Simulation summary

| Crystal | Space group | Case | experiment | Theory | Remark | Result |
|---|---|---|---|---|---|---|
| tetragonal Sc5Se4 | #87 | neutral vacant Sc site (5-fold site), 27-atom host supercell, Sc-rich regime | - | hybrid DFT (HSE06) | doubtful: it includes the strain energy of another functional's geometry | formation energy 0.51 eV |
| orthorhombic TmAlSi | #63 | - | - | DFT (r2SCAN) | - | elastic constant (C11) 200 GPa; elastic constant (C12) 67.3 GPa; elastic constant (C13) 40.5 GPa; elastic constant (C22) 179 GPa; elastic constant (C23) 40.1 GPa; elastic constant (C33) 217 GPa |
| Cs4PH2I3 | Fmm2 | (113) surface | - | DFT (r2SCAN) | - | surface energy 0.15 J/m2 |
| trigonal Ba24Ir(BO3)8P7 | #156 | - | - | hybrid DFT (HSE06) | - | theoretical least direct gap 1.92 eV; theoretical band gap with spin-orbit coupling 1.65 eV |
| tetragonal Al2GeS | #122 | - | - | DFT (r2SCAN) | - | lattice thermal conductivity along a at 300 K by the Boltzmann equation in r2SCAN 16.35 W/(m K); lattice thermal conductivity along b at 300 K by the Boltzmann equation in r2SCAN 16.35 W/(m K); lattice thermal conductivity along c at 300 K by the Boltzmann equation in r2SCAN 17.40 W/(m K); free path beyond which half of the heat is carried at 300 K by the Boltzmann equation in r2SCAN 146.9 nm; mean lattice thermal conductivity with one isotope of each element at 300 K by the Boltzmann equation in r2SCAN 17.46 W/(m K); share of the heat-carrying phonons' scattering that is by four-phonon collisions at 300 K by the Boltzmann equation in r2SCAN 6.9 % |
| Cu7O4(AsO4)F4 | Fdd2 | - | - | DFT (r2SCAN) | the magnetic order is undecided | largest atomic moment 0.91 μB; magnetisation 0.00 T; lead of parallel spins over the best other order -40 meV per magnetic atom |
| tetragonal Sr2Pd4Bi3Sb | #115 | - | - | r2SCAN+rVV10 | - | interband ε2 (3 eV) 8.3; interband ε2 (5 eV) 7.5 |
| orthorhombic La3GeS6 | #36 | - | - | r2SCAN+rVV10 | - | electron effective mass 1.40 m_e |
| LiScPdAl | F-43m | - | - | DFT (r2SCAN) | - | unscreened plasma energy of free electrons 3.97 eV; lowest plasmon 1.12 eV; width of clear window above plasmon 0.00 eV; sunlight absorbed by an opaque piece 53 %; daylight through a 10 nm film 30 %; mean interband ε2 from 800 to 2500 nm 4.4 |
| Ge2Bi5 | P3 | - | - | r2SCAN+rVV10 | the magnetic order is undecided | lead of parallel spins over the best other order 0.0 meV per magnetic atom |
| triclinic ZnIn2Te3Se | #1 | Tb replacing In, 1a site (0.48, 0.52, 1.0), most favorable growth conditions for the defect | - | r2SCAN+rVV10 with HSE06 band edges | - | formation energy with Fermi level at valence band top (charge 0) 1.86 eV; formation energy with Fermi level at valence band top (charge -1) 4.01 eV |
| cubic TiMnFeGa | #216 | - | - | DFT (r2SCAN) | - | formation energy -0.27 eV/atom |
| tetragonal CaSc4Ni5(110) slab | #123 | t_film = 9.0 Å | - | SevenNet-0 (machine-learned potential) | - | surface energy 0.91 J/m2 |
| rhombohedral Sc4RhPdGa2 | #166 | - | - | DFT (r2SCAN) | - | mean interband ε2 from 800 to 2500 nm 16 |
| trigonal strontium dodecahydro-closo-dodecaborate | #159 | - | - | DFT (r2SCAN) | - | electron Frohlich coupling 2.85; electron polaron binding 65 meV; electron polaron mass 1.3 m_e; mean longitudinal polar phonon 22 meV |
| orthorhombic diantimony tetroxide | #33 | - | band gap = 3.26 eV (powder, UV-vis absorption at room temperature) | HSE06+D3 | - | theoretical band gap 3.47 eV |